BEEF-vdW gives AuKSe₂ [P4/mbm] ((100) plane strained biaxially by -2%) (remark: without LO-TO splitting) a top zone-centre optical mode of 212 cm⁻¹. As measured, unstrained AuKSe2 (P4/mbm) has a highest zone-centre phonon of 231 cm⁻¹ (far-infrared absorption).

MACE-MPA-0 (machine-learned potential) gives Ga₅In₃N₈ [P3m1] (remark: without LO-TO splitting) a top zone-centre optical mode of 669 cm⁻¹.

r²SCAN gives C₃Ti₂W₂ [C2/m] (remark: without LO-TO splitting) a top zone-centre optical mode of 758 cm⁻¹.

HSE predicts that β-HfMo₂O₈ [C2/c] (+2% biaxial strain parallel to (001), zero out-of-plane strain) (remark: without LO-TO splitting) has a top zone-centre optical mode of 1071 cm⁻¹.

r²SCAN predicts that Ba2TaSnO6 [P4/mmm] (remark: without LO-TO splitting) has a top zone-centre optical mode of 635 cm⁻¹.

r²SCAN gives palmierite-type Ba₃O₈V₂ (+1.5% [1-100] uniaxial strain, lateral dimensions fixed) (remark: without LO-TO splitting) a top zone-centre optical mode of 869 cm⁻¹.

r²SCAN predicts that KIrZnH6 [P312] (remark: has imaginary modes; without LO-TO splitting) has a top zone-centre optical mode of 2139 cm⁻¹.

GGA-PBEsol predicts that La2Rh3Zn [R-3m] (remark: without LO-TO splitting) has a top zone-centre optical mode of 269 cm⁻¹.

HSE gives Sc₂Se₃ [C2/m] (remark: without LO-TO splitting) a top zone-centre optical mode of 307 cm⁻¹.

GGA-PBEsol gives CrAs2 [C2/m] (+4.5% uniaxial strain along [001], other dimensions held) (remark: without LO-TO splitting) a top zone-centre optical mode of 342 cm⁻¹.

r²SCAN gives CuPd₂Sn [Fm-3m] (lattice fixed to that of HfPd₂Sn) (remark: without LO-TO splitting) a top zone-centre optical mode of 119 cm⁻¹.

PET-OMAD-S (machine-learned potential) predicts that Cl₆Cs₂CuIn [Fm-3m] (remark: without LO-TO splitting) has a top zone-centre optical mode of 246 cm⁻¹.